Simulation summary

compound, space group, case, measured, functional, remark, ω_max(Γ) [cm⁻¹]
CsAgHfF6, "P312, No. 149", +6.75% shear deformation between [1-100] and [11-20], -, PET-OMat-S (machine-learned potential), without LO-TO splitting, 558
CuAlSnSe4, "I-4, No. 82", biaxially strained by +1% in the (001) plane, -, r2SCAN, without LO-TO splitting, 343
Zr4TiCu, "P4/mmm, No. 123", -, -, PET-OMat-S (machine-learned potential), without LO-TO splitting, 208
LaYO2Te, "I4mm, No. 107", -, -, r2SCAN, without LO-TO splitting, 464
CrFe2Pd2, I4/mmm, at 3 GPa, -, PBEsol, doubtful; without LO-TO splitting, 256
orthorhombic copper germanate, "Pmma, No. 51", biaxially strained by -1% in the (001) plane, "unstrained CuGeO3 (orthorhombic, Pmma): highest zone-centre phonon = 880 cm⁻¹ (powder, 300 K, FT-Raman spectroscopy)", HSE06+D3(BJ), not the ground state; without LO-TO splitting, 900
WRu3, Pm-3m, -, -, HSE06, without LO-TO splitting, 191
TaPdNi2, "P4/mmm, No. 123", -, -, PET-OMat-S (machine-learned potential), without LO-TO splitting, 231
Cs2MnV2O6Br2, "Cmm2, No. 35", -, -, r2SCAN+U, without LO-TO splitting, 998
Ta6NiPt3, Amm2, +1.5% biaxial strain in the (100) plane, -, PET-OMat-S (machine-learned potential), without LO-TO splitting, 174
Y2PdAg, "P4/mmm, No. 123", -, -, optB88-vdW, without LO-TO splitting, 167
strontium thiogallate (SrGa2S4), "Cccm, No. 66", -, -, r2SCAN, without LO-TO splitting, 406
Mn2GeS4, "I-42m, No. 121", lattice fixed to that of Mn2GeSe4, -, SevenNet-l3i5 (machine-learned potential), doubtful: it relaxed to a cell whose proportions differ from the given one's by over 8%; without LO-TO splitting, 337
Cd5MgS3Se3, "P3m1, No. 156", -, -, SevenNet-l3i5 (machine-learned potential), without LO-TO splitting, 285
VPd5As, P4/mmm, -, -, LDA, without LO-TO splitting, 256
Ag7RhF12, "R-3, No. 148", -, -, r2SCAN, has imaginary modes; without LO-TO splitting, 511